{"compound": "AuBi3Cu", "space_group": "P21/m, monoclinic", "method": "PET-OMat-S (machine-learned potential)", "shear modulus (VRH average) [GPa]": 12.20, "VRH Young's modulus [GPa]": 33.95, "Poisson's ratio (Voigt–Reuss–Hill average)": 0.391, "polycrystalline longitudinal sound velocity [km/s]": 2.456, "transverse wave speed cT in a polycrystalline solid [km/s]": 1.037, "elastic-constant Debye temperature TD [K]": 117.9}
{"compound": "AuSmSn", "space_group": "P63mc, hexagonal", "system": "hole-type charge carriers", "method": "HSE06", "(S²σ/τ)_max at T = 300 K [×10¹⁰ W/(m K² s)]": 0.69, "(S²σ/τ)_max at T = 600 K [×10¹⁰ W/(m K² s)]": 1.6, "(S²σ/τ)_max at T = 900 K [×10¹⁰ W/(m K² s)]": 4.2}
{"compound": "Al3AsIn5P7", "space_group": "R3m, rhombohedral", "system": "Si replacing P (site 6 of 7), substitution level 1/28", "method": "PBEsol", "remark": "doubtful: the moment doesn't fit the electron count, so bands are partly filled on this k-mesh", "computed widest DOS gap near the Fermi level EF [eV]": 0.512, "computed ε(lowest unoccupied) − ε(highest occupied) [eV]": 0.000}
{"compound": "AlGaIrNi", "space_group": "P4mm, tetragonal", "method": "r2SCAN", "bulk resistivity times mean free path along the axis where the product is largest [×10⁻¹⁶ Ω m²]": 13.3}
{"compound": "Br8H2KU", "space_group": "P-1, triclinic", "method": "r2SCAN+rVV10", "electric field gradient (EFG) Vzz at potassium nuclei [×10²¹ V/m²]": -1.15, "EFG asymmetry parameter η at the K site": 0.67, "abs(CQ) for K [MHz]": 1.67, "highest K NQR frequency [MHz]": 0.895, "electric field gradient (EFG) Vzz at hydrogen nuclei [×10²¹ V/m²]": 1.66, "EFG asymmetry parameter η at the H site": 0.02}
{"compound": "ordered Ba0.75Ca0.25Ag", "space_group": "P4/mmm, tetragonal", "method": "r2SCAN", "bulk modulus B0 [GPa]": 28}
{"compound": "LaSbTe", "space_group": "P4/nmm, tetragonal", "method": "r2SCAN+rVV10", "avg. Bader charge (La) [e]": 1.63, "avg. Bader charge (Sb) [e]": -0.52, "avg. Bader charge (Te) [e]": -1.12}
{"compound": "BiGa2Sr2", "space_group": "Cmmm, orthorhombic", "method": "r2SCAN", "volume per atom [A^3/atom]": 29}
{"compound": "AgZn2Zr", "space_group": "Cmcm, orthorhombic", "method": "r2SCAN", "avg. Bader charge (Zr) [e]": 1.50, "avg. Bader charge (Ag) [e]": -0.93, "avg. Bader charge (Zn) [e]": -0.28}
{"compound": "Cl6PoTl2", "space_group": "P21/c, monoclinic", "method": "r2SCAN+rVV10", "formation energy relative to the convex hull [meV/atom]": 0.0, "atomisation energy per atom [eV per atom]": 2.79, "ρ [g cm⁻³]": 5.27, "formation energy with SOC [eV per atom]": -1.013}
{"compound": "MoP2 (molybdenum diphosphide)", "space_group": "C2/m, monoclinic", "system": "+2.4% uniaxial strain parallel to [001]", "observed": "unstrained MoP2 (orthorhombic Cmc21): band gap 0 eV (metallic, no gap)", "method": "HSE06", "computed bandgap energy [eV]": 0.0}
{"compound": "Li14O14Pb3Rb2", "space_group": "Immm, orthorhombic", "system": "Al replacing Pb, Wyckoff position 2c at (0.5, 0.5, 0)", "method": "r2SCAN with HSE06 band edges", "number of unpaired electrons (q = +2)": 1, "number of unpaired electrons (q = +1)": 0.00, "number of unpaired electrons (q = 0)": 1, "number of unpaired electrons (q = -1)": 0.00}
{"compound": "Au8Fe3", "space_group": "C2/m, monoclinic", "system": "constrained to the Fe3Pd8 lattice", "method": "HSE06", "N(E) within ~0.4 eV of EF [states/eV per atom]": 0.240, "degree of spin polarisation around EF [%]": -18.98, "maximum local spin moment [μB]": 3.495}
{"compound": "Mn2PdTi3", "space_group": "P4/mmm, tetragonal", "method": "SevenNet-0 (machine-learned potential)", "frequency of the lowest Γ-point optical mode (negative values denote imaginary frequencies) [1/cm]": 89.59}
{"compound": "C10H8Ag3ClN2O4S2", "space_group": "C2/c, monoclinic", "method": "r2SCAN+rVV10", "C46 [GPa]": 1.2}
{"compound": "RbPb", "space_group": "I41/acd", "method": "r2SCAN shifted to the HSE06 gap", "computed onset–gap separation (E_onset − E_gap) [eV]": 0.35, "photon energy at which the direct absorption coefficient reaches 10 μm⁻¹ [eV]": 1.40, "direct absorption coefficient at 589 nm [per μm]": 50, "η_max of an ideal 0.5 μm thick solar cell (direct transitions only) [%]": 21.0}
{"compound": "ErRhSn (10-10) surface", "space_group": "P-62m, hexagonal", "system": "terminated by a half layer of ErRhSn, with Sn beneath", "method": "r2SCAN", "surface energy per unit area [J/m²]": 1.4}
{"compound": "FeB2 (iron diboride)", "space_group": "Pmmn, orthorhombic", "observed": "FeB2 (P6/mmm): volume 8.12 Å³/atom (diffraction)", "method": "r2SCAN", "volume per atom [A^3/atom]": 8}
{"compound": "Ni2In-type calcium hydride", "method": "HSE06 + spin-orbit coupling", "Seebeck coefficient S of the undoped material at 900 K [μV K⁻¹]": 229}
{"compound": "Bi2CrSe4Cl", "space_group": "C2/m", "method": "r2SCAN+rVV10", "avg. Bader vol. (Bi) [Å³]": 23.0, "avg. Bader vol. (Cr) [Å³]": 11.1, "avg. Bader vol. (Se) [Å³]": 27.8, "avg. Bader vol. (Cl) [Å³]": 27.3}
{"compound": "IrMnSiTi", "space_group": "F-43m, cubic", "method": "r2SCAN", "shear modulus G [GPa]": 138, "Young modulus [GPa]": 351, "Poisson coefficient": 0.27, "ρ [g cm⁻³]": 10.6, "bulk modulus (K) [GPa]": 258, "universal anisotropy index A^U": 0.02}
{"compound": "Ni3P(101)/MgTa2O6(100)", "method": "r2SCAN+rVV10 with HSE06 band edges", "remark": "this method failed a lab check: a barrier's change between two metals on one substrate", "electron Schottky barrier [eV]": 0.972, "hole Schottky barrier [eV]": 3.47}
{"compound": "LaAu3Ge", "space_group": "Cm", "method": "PBEsol", "N(E) within ~0.2 eV of EF [states/eV per atom]": 0.436, "unscreened plasma energy averaged over polarisation directions [eV]": 4.039, "orientation-averaged ρλ product [10⁻¹⁶ Ω m²]": 18.68}
{"compound": "LiI(111)/AgAlTe2(101) heterostructure", "method": "r2SCAN+rVV10 with HSE06 band edges", "Ev(LiI) - Ev(AgAlTe2) [eV]": -0.779, "Ec(LiI) - Ec(AgAlTe2) [eV]": 2.22}